First-principles data

With PBE+D3(BJ), we obtain for a nanosheet of YCl3 (C2/m) (layer count 2) a surface electron affinity of 3.45 eV.
Calculations on Ag (Fm-3m) (+1.5% biaxial strain in the (001) plane) with EAM (force field) yield a volume of 17.2 Å³/atom. Experimentally, unstrained Ag (Fm-3m) has a volume of 17.06 Å³/atom (diffraction).